Calculations on InHCl in No. 139 with r²SCAN+rVV10 yield a calculated direct gap Eg^dir of 3.10 eV.
Calculations on Ti4AuC2Sb in P-6m2 with DFT-r2SCAN yield a hyperbolic window width of 0.00 eV and an avg. Im ε_inter for λ from 800 to 2500 nm of 49.
Calculations on Li5YS4 in Immm with DFT-HSE06 yield a calculated band gap Eg of 3.4 eV.
With r²SCAN+U, we obtain for the actinium iron neptunium oxide Ac2FeNpO8 in No. 2 a DOS effective mass md* of the conduction band of 21 m_0, a Nc at room temperature of 2.5e+21 cm^-3, an energy offset of the next same-spin conduction band of 0.51 eV, a ΔE from CBM to opposite-spin CBM of 0.00 eV, a hole effective mass mp* of 6.8 m_0 and a m*_DOS,h of 5.9 m_0.
With r²SCAN+rVV10, we obtain for AgTeSe3 in No. 12 a ratio of absorption cross-section to particle volume for a small sphere suspended in water at wavelengths of 400 to 700 nm of 8.8 μm²/μm³ and a ratio of absorption cross-section to particle volume for a small sphere suspended in water at wavelengths of 700 to 1350 nm of 1.4 μm²/μm³.
Calculations on the sodium protactinium neptunium sulfide Na3PaNp3S8 in No. 166 with r²SCAN shifted to the HSE06 gap yield a calculated absorption onset relative to the band gap of 0.12 eV, a photon energy at which the direct absorption coefficient reaches 10 μm⁻¹ of 2.31 eV, a direct absorption coefficient at 589 nm of 8.2 per μm and a maximum theoretical PV efficiency for a 0.5-micrometer-thick absorber (direct absorption only) of 28.4 %.
With DFT-r2SCAN, we obtain for the Mg-Ni-In compound MgNi3In2 in No. 191 a shear modulus of 48.1 GPa, a tensile modulus of 126 GPa, a lateral contraction ratio ν of 0.31, a density of 7.14 g cm⁻³, a hydrostatic bulk modulus of 107 GPa and a Ranganathan–Ostoja-Starzewski anisotropy index of 0.33.
Calculations on Ba13Mg2 in P-1 with DFT-r2SCAN yield an average volume per atom of 61 Å^3/atom.
With DFT-r2SCAN, we obtain for rock-salt SrO (biaxially strained by -0.8% in the (001) plane) a strain energy per atom of 1.457 meV atom⁻¹ and a mean in-plane stress (negative in compression) of -1.737 GPa.
Calculations on the sodium uranium fluoride NaUF5 in No. 14 with r²SCAN+U yield a ΔEf of -3.7 eV/atom.
In experiments on MgWN2 (P63/mmc), a = 2.911, c = 10.586 Å (laboratory powder XRD). Calculations on rocksaline MgWN2 with DFT-r2SCAN yield a density of 10.13 g cm⁻³, a ⟨dNN⟩ of 2.130 Å, a length of lattice vector a of 2.909 Å, a c-axis lattice parameter of 10.57 Å and a Mg-site bond length averaged over the 6 nearest neighbours of 2.151 Å.
With DFT-r2SCAN, we obtain for the Ca-Pt-Zn-Ga compound CaPt2ZnGa in No. 119 (remark: metallic, and in good metals electrons carry most of the heat) a Pugh's ratio B/G of 4.60, a P-wave velocity VP of 3.71 km/s, a transverse elastic wave velocity vt of 1.52 km/s, an average sound velocity of 1.72 km/s, a Debye temperature (ΘD) of 193 K and a minimum lattice thermal conductivity of 0.53 W/mK.
Calculations on CsRb3AuICl2 in No. 6 with DFT-HSE06 (remark: doubtful) yield a hole effective mass (harmonic mean over directions) of 2.004 m_0.
Calculations on gamma-LiV2O5 with r²SCAN+U yield a V 3d electron count per atom (filled states) of 3.0, a mean energy of the filled vanadium 3d states measured from the valence band edge of -4.36 eV, an O 2p electron count per atom (filled states) of 4.8 and a mean energy of the filled oxygen 2p states measured from the valence band edge of -4.06 eV.
Calculations on the calcium copper zinc silicide Ca2Cu3ZnSi4 in No. 115 with DFT-r2SCAN yield a Drude plasma frequency of 5.08 eV, a Fermi-surface rms average of vF of 7.29 ×10⁵ m/s, a resistivity–mean free path product (ρλ) of 14.4 ×10⁻¹⁶ Ω m², a minimum plasma frequency of 4.01 eV, a maximum plasma frequency of 5.53 eV and a best-axis ρλ of 12.4 ×10⁻¹⁶ Ω m².
With DFT-HSE06, we obtain for a Sn_In center in w-InN (remark: further charges may be stable) a (+1/0) donor level above the valence band of 0.67 eV and a (+1/0) donor level below the conduction band of 0.00 eV.
With r²SCAN+U, we obtain for a (010) slab of Sr2Cr2F10·H2O in No. 64 a surface energy σ of 0.8 J/m2.
With DFT-r2SCAN, we obtain for KLi2Au2As2 in R-3m an interband part of Im ε(ω) at a photon energy of 0.5 eV of 2.4, an interband part of Im ε(ω) at a photon energy of 0.75 eV of 0.58, an interband part of Im ε(ω) at a photon energy of 1 eV of 6.2, an interband part of Im ε(ω) at a photon energy of 1.25 eV of 15, an interband part of Im ε(ω) at a photon energy of 1.5 eV of 12 and an interband part of Im ε(ω) at a photon energy of 2 eV of 7.7.
With r²SCAN+rVV10, we obtain for a trigonal silver subfluoride (01-11)/cubic calcium oxide (100) junction a minimum distance across the interface d_min of 2.28 Å and an interfacial dipole shift of 1.60 eV.
With r²SCAN+rVV10, we obtain for the rubidium gold protactinium selenide RbAuPaSe3 in No. 63 a Rb 4p electron count per atom (filled states) of 6.0, a mean energy of the filled rubidium 4p states measured from the valence band edge of -11.82 eV, an Au 5d electron count per atom (filled states) of 9.6, a mean energy of the filled gold 5d states measured from the valence band edge of -4.66 eV, a Pa 6d electron count per atom (filled states) of 2.5 and a Pa 5f electron count per atom (filled states) of 1.9.
Calculations on the La-Au-Al compound LaAu3Al in No. 194 with DFT-r2SCAN yield a ΔEf of -0.7 eV/atom.
With DFT-r2SCAN, we obtain for the titanium iridium sulfide Ti4IrS8 in No. 12 an unscreened plasma energy of the conduction electrons of 2.22 eV, a lowest bare plasma energy over all polarisations of 1.83 eV, a first (lowest) plasmon energy of 7.96 eV, a solar energy absorption of an opaque layer of 59 %, a visible light transmittance of a 10 nm film of 42 % and a hyperbolic window width of 0.00 eV.
Calculations on Im-3m W(100) on Fm-3m CaS(100) with r²SCAN+rVV10 (remark: this method failed a lab check: work of separation) yield a work of separation of 1.41 J/m2.
Calculations on Si_Ga-Ga_Zn in indium gallium zinc oxide InGaZnO4 in No. 10 (ordered alloy phase) with DFT-HSE06 yield an association energy (positive means attraction) for Fermi level at the valence band maximum of -0.26 eV, an association energy (positive means attraction) for Fermi level in the middle of the gap of -0.26 eV, an association energy (positive means attraction) for Fermi level at the conduction band minimum of -0.26 eV and an association energy (positive means attraction) for neutral defects of -0.26 eV.